First-principles data

ZrTi2Ga4 (space group I4/mmm, no. 139), temperature: 300 by self-consistent phonons (a learned potential corrected by r2SCAN, on DFT's structure as the potential relaxed it when warm) -> S_vib (300 K, SCPH, r2SCAN-corrected MLIP) 220.5 J/(mol K), temperature above which the structure is dynamically stable by SCPH with a machine-learning potential corrected to r2SCAN 0.0 K, SCPH anharmonicity σ at T = 300 K excluding zero-point fluctuations (interatomic potential corrected to the r2SCAN level) 0.17
La2PtCuAu (space group P2_1/m, no. 11) by r2SCAN -> E_hull 87 meV atom⁻¹, E_coh per atom 4.96 eV per atom, density of states at the Fermi level 0.64 per eV per atom, Sommerfeld parameter γ from the bare DOS at E_F 7.50 mJ/(mol K²), ρ_calc 10.25 g/cm³, formation energy with SOC -0.784 eV per atom
Hf-Zr-Y-Si-O glass (cation ratio Hf:Zr:Y:Si = 54:27:10:9) by r2SCAN+rVV10 (remark: a learned potential made the glass) -> S_vib(300 K) 2.35 k_B per atom, phonon zero-point energy 70.4 meV atom⁻¹
Na3Li2Cu3Ti4O12 (space group P-62m, no. 189) by a learned potential, harmonic, at constant volume, without any electrons' part, on a structure that the potential relaxed and DFT didn't -> harmonic heat capacity at 298 K by a learned potential 461 J/(mol K)
Nd3SbO7 (space group Cmcm, no. 63) by r2SCAN -> phonon entropy at 50 K 21 J/(mol K), phonon entropy at 100 K 68 J/(mol K), phonon entropy at 200 K 164 J/(mol K), phonon entropy at 298 K 244 J/(mol K), phonon entropy at 600 K 412 J/(mol K), phonon entropy at 1000 K 548 J/(mol K)
Ag5Zn4 (space group I4/mmm, no. 139) by r2SCAN -> E_hull 26 meV atom⁻¹, E_coh per atom 2.27 eV per atom, density of states at the Fermi level 0.24 per eV per atom, Sommerfeld parameter γ from the bare DOS at E_F 5.04 mJ/(mol K²), ρ_calc 9.36 g/cm³
TaMoS4 (space group Pmma, no. 51), two-dimensional (2D) nanosheet, layer count 2 by PBEsol+DMFT -> electronic specific heat coefficient C_el/T 5.850 mJ/(mol K²)
Hf2Mn3Ge (space group P6_3/mmc, no. 194) by PBEsol+DMFT -> electronic specific heat coefficient C_el/T 28.026 mJ/(mol K²)
La3IrSn2 (space group Pnma, no. 62) by r2SCAN -> E_hull 0.0 meV atom⁻¹, E_coh per atom 5.15 eV per atom, density of states at the Fermi level 0.20 per eV per atom, Sommerfeld parameter γ from the bare DOS at E_F 2.82 mJ/(mol K²), ρ_calc 7.78 g/cm³, formation energy with SOC -0.906 eV per atom
VSe3 (space group P2_1/m, no. 11) by r2SCAN+rVV10 -> phonon entropy at 50 K 17.2 J/(mol K), phonon entropy at 100 K 49.6 J/(mol K), phonon entropy at 200 K 102.4 J/(mol K), phonon entropy at 298 K 138.4 J/(mol K), phonon entropy at 600 K 205.6 J/(mol K), phonon entropy at 1000 K 256.4 J/(mol K)
Er11In6Si4 (space group I4/mmm, no. 139) by r2SCAN -> E_hull 0.0 meV atom⁻¹, density of states at the Fermi level 0.44 per eV per atom, Sommerfeld parameter γ from the bare DOS at E_F 21.6 mJ/(mol K²), ρ_calc 8.54 g/cm³
Bi2O3 (space group Fd-3m, no. 227) by r2SCAN+rVV10, harmonic -> upper edge divided by lower edge of the lowest-frequency gap in the r2SCAN phonon spectrum (set to 1 without a gap) 1.15, zero-point energy (r2SCAN) 50.1 meV atom⁻¹, r2SCAN vibrational entropy at 298 K 143.0 J/(mol K); vs expt.: Bi2O3 (monoclinic, P21/c): standard entropy 151.5 J/(mol K) (298 K)
LaEuPd2As2 (space group P-3m1) by r2SCAN -> E_hull 0.0 meV atom⁻¹, E_coh per atom 4.63 eV per atom, density of states at the Fermi level 0.64 per eV per atom, Sommerfeld parameter γ from the bare DOS at E_F 9.06 mJ/(mol K²), ρ_calc 8.10 g/cm³
NaSm3GeS7 (space group P6_3, no. 173) by r2SCAN -> heat capacity at 50 K and constant volume 70 J/(mol K), heat capacity at 100 K and constant volume 162 J/(mol K), heat capacity at 200 K and constant volume 246 J/(mol K), heat capacity at 298 K and constant volume 272 J/(mol K), heat capacity at 600 K and constant volume 293 J/(mol K), heat capacity at 1000 K and constant volume 296 J/(mol K)
Zr2FeSi2 (100) (space group P4/mbm, no. 127), d_slab = 6.1 Å by PBEsol+DMFT -> electronic specific heat coefficient C_el/T 14.040 mJ/(mol K²)
La2Cu2O5 (100) (space group C2/m, no. 12), d_slab = 12.2 Å by PBEsol+DMFT -> electronic specific heat coefficient C_el/T 10.872 mJ/(mol K²)
AgAu3Zn5 (space group P6_3/mcm, no. 193) by r2SCAN -> E_hull 10 meV atom⁻¹, E_coh per atom 2.45 eV per atom, density of states at the Fermi level 0.18 per eV per atom, Sommerfeld parameter γ from the bare DOS at E_F 3.87 mJ/(mol K²), ρ_calc 12.09 g/cm³, formation energy with SOC -0.185 eV per atom
A15 V3Pt by PBEsol+DMFT -> electronic specific heat coefficient C_el/T 19.524 mJ/(mol K²)
ZrFe4Al (space group F-43m, no. 216) by r2SCAN, quasi-harmonic to first order, at constant pressure, with the electrons' part, if any -> C_P (r²SCAN, T = 300 K) 145.8 J/(mol K)
RhIrAl2 (space group Fm-3m, no. 225) by LDA -> min. optical phonon freq. at Γ (imag. as negative) 185.2 cm-1, average linear thermal expansion coefficient at 300 K 8.057 ppm/°C, heat-capacity-weighted average of the mode Grüneisen parameters at 300 K 2.055, C_p at 300 K 90.80 J/(mol K), S_298.15 104.64 J/(mol K)
L10 AgPd (space group P4/mmm, no. 123), (1,1) superlattice by PBEsol+DMFT -> electronic specific heat coefficient C_el/T 1.608 mJ/(mol K²)
CaLaCuAu (space group F-43m, no. 216) by r2SCAN -> E_hull 60 meV atom⁻¹, E_coh per atom 3.81 eV per atom, density of states at the Fermi level 0.70 per eV per atom, Sommerfeld parameter γ from the bare DOS at E_F 6.56 mJ/(mol K²), ρ_calc 7.54 g/cm³, formation energy with SOC -0.492 eV per atom
Ba2CdB6O12 (space group R-3, no. 148) by r2SCAN -> heat capacity at 50 K and constant volume 74 J/(mol K), heat capacity at 100 K and constant volume 158 J/(mol K), heat capacity at 200 K and constant volume 252 J/(mol K), heat capacity at 298 K and constant volume 315 J/(mol K), heat capacity at 600 K and constant volume 428 J/(mol K), heat capacity at 1000 K and constant volume 483 J/(mol K)
TaV2Si6 (space group C222, no. 21) by PBEsol+DMFT -> electronic specific heat coefficient C_el/T 14.562 mJ/(mol K²)
orthorhombic RuB2 by r2SCAN with the coupling to phonons -> linear specific heat coefficient γ_el (r2SCAN, incl. any SOC correction) 1.77 mJ/(mol K²); vs expt.: Sommerfeld coefficient 1.65 mJ/(mol K²) (from 0.085 to 3 K, from the heat capacity, on a polycrystal)
HfTiSe2Te2 (space group P3m1, no. 156) by PBEsol+DMFT (remark: doubtful: differences from other cells or methods may come from unequal k-meshes, smearings or other settings) -> electronic specific heat coefficient C_el/T 4.668 mJ/(mol K²)
K3CdNp2O9 (space group P-3m1, no. 164) by r2SCAN -> E_hull 55 meV atom⁻¹, E_coh per atom 4.99 eV per atom, density of states at the Fermi level 0.74 per eV per atom, Sommerfeld parameter γ from the bare DOS at E_F 26.4 mJ/(mol K²), ρ_calc 6.15 g/cm³, formation energy with SOC -2.502 eV per atom
Nb2InC MAX phase (space group P63/mmc) by r2SCAN -> E_hull 0.0 meV atom⁻¹, E_coh per atom 6.24 eV per atom, density of states at the Fermi level 0.42 per eV per atom, Sommerfeld parameter γ from the bare DOS at E_F 4.00 mJ/(mol K²), ρ_calc 8.21 g/cm³; vs expt.: Sommerfeld coefficient 12.6 mJ/(mol K²) (polycrystal, low-temperature heat capacity), density 8.3 g/cm³
Y2Zn3In3 (space group Pmmm, no. 47) by r2SCAN -> E_hull 92 meV atom⁻¹, E_coh per atom 2.88 eV per atom, density of states at the Fermi level 0.42 per eV per atom, Sommerfeld parameter γ from the bare DOS at E_F 8.00 mJ/(mol K²), ρ_calc 6.93 g/cm³
glassy iron-niobium-silver-silicon-boron (75.8 at.% Fe, 2 at.% Nb, 0.2 at.% Ag, 13 at.% Si and 9 at.% B) by r2SCAN (remark: a learned potential made the glass) -> S_vib(300 K) 3.22 k_B per atom, phonon zero-point energy 44.1 meV atom⁻¹
Ba2Ag3Zn2 (space group Cmcm) by r2SCAN -> E_hull 64 meV atom⁻¹, E_coh per atom 2.45 eV per atom, density of states at the Fermi level 0.55 per eV per atom, Sommerfeld parameter γ from the bare DOS at E_F 9.03 mJ/(mol K²), ρ_calc 6.51 g/cm³
RhPt4Cu7 (space group P-3m1) by r2SCAN -> E_hull 53 meV atom⁻¹, E_coh per atom 4.72 eV per atom, density of states at the Fermi level 0.47 per eV per atom, Sommerfeld parameter γ from the bare DOS at E_F 13.3 mJ/(mol K²), ρ_calc 13.93 g/cm³, formation energy with SOC -0.098 eV per atom